At the DFT (r2SCAN) level, LiNpSeS (R3m) shows a n(Np 6d) per atom summed over filled states of 2.0, a n(Np 5f) per atom summed over filled states of 4.2, a centre of gravity of the occupied Np 5f states with respect to the top of the valence band of -0.77 eV, a n(Se 4p) per atom summed over filled states of 4.7, a centre of gravity of the occupied Se 4p states with respect to the top of the valence band of -3.07 eV and a n(S 3p) per atom summed over filled states of 4.7.
According to DFT (r2SCAN), Hf2ZrAl (P4/mmm, no. 123) has a real part of the relative permittivity at 633 nm of 0.27 and an ε_2 at 633 nm of 26.
At the DFT (r2SCAN) level, Y5Ru4Pt (P4/mmm, no. 123) shows a density of states at the Fermi energy of 0.49 per eV per atom.
At the DFT-PBEsol level, the (331) surface of Sc2Ir6B (Fm-3m, no. 225) shows a specific surface energy of 2.94 J m⁻².
At the DFT (r2SCAN) level, Ta2Nb2C3 (C2/m, no. 12) shows an elastic constant C46 of -17.8 GPa.
According to r2SCAN+rVV10, CsNaIrCl6 (P312, no. 149) has a formation energy relative to the convex hull of 86 meV per atom, a cohesive energy of 3.29 eV per atom, a mass per unit volume of 3.21 g cm⁻³ and a ΔH_f (incl. SOC) of -1.387 eV per atom.
According to DFT-PBEsol, Mn6ZnSiN2 (P4/mmm) has a V/N of 10.3 Å^3/atom.
According to DFT (r2SCAN), cadmium silicon arsenide (CdSiAs2) (P-4m2, no. 115) has a formation energy per atom of -0.10 eV per atom. Measurements on CdSiAs2 (I-42d) find a formation enthalpy of -74.5 kJ/mol.
At the r2SCAN shifted to the HSE06 gap level, holmium(III) sulfide (Ho2S3) (Pnma, no. 62) shows a n_∞ of 2.66, an ε_inf of 7.07, a 589 nm refractive index of 2.94, an optical birefringence (λ → ∞) of 0.063, a 589 nm birefringence of 0.121 and a photon energy hν at the 1 per micron onset of direct absorption of 2.07 eV.
According to SevenNet-0 (machine-learned potential), a substitutional As impurity at the Se site in Nb2Pt3S8Se2 (P-3m1, no. 164) (1 in 6) (remark: doubtful: it includes the strain energy of another functional's geometry) has a substitution energy of 0.27 eV.
According to N12, CsRbHOCl (Cm, no. 8) has a calculated E_g (direct) of 3.446 eV.
At the DFT (r2SCAN) level, LiTlO2 (I4_1/amd, no. 141) shows an electric field gradient V_zz at Li of 0.061 ×10²¹ V/m², an EFG asymmetry (Li) of 0.00, a Li quadrupolar coupling magnitude of 0.059 MHz, a highest Li NQR frequency of 0.030 MHz, an electric field gradient V_zz at Tl of -9.18 ×10²¹ V/m² and an EFG asymmetry (Tl) of 0.00.
According to a thermal average over PBEsol's bands (fitted to HSE06's, with spin-orbit coupling), GaAlN2 (Pmc2_1, no. 26) (carriers: holes) has a valence-band conductivity effective mass based on HSE06 bands of 1.759 m0.
At the DFT (r2SCAN) level, Ag4ZnIn2 (C2/m, no. 12) shows an interband ε_2 at 0.5 eV of 88, an interband ε_2 at 0.75 eV of 63, an interband ε_2 at 1 eV of 49, an interband ε_2 at 1.25 eV of 35, an interband ε_2 at 1.5 eV of 28 and an interband ε_2 at 2 eV of 18.
According to DFT (r2SCAN), B8 beryllium selenide has a compression modulus of 93 GPa. In the lab, BeSe (zinc blende (B3), F-43m) shows a bulk modulus of 92.2 GPa (powder, 300 K).
At the r2SCAN+rVV10 level, Cu3NbTe2Se2 (Cmm2, no. 35) shows a formation energy relative to the convex hull of 2 meV per atom, a cohesive energy of 4.15 eV per atom, a mass per unit volume of 6.05 g cm⁻³ and a ΔH_f (incl. SOC) of -0.447 eV per atom.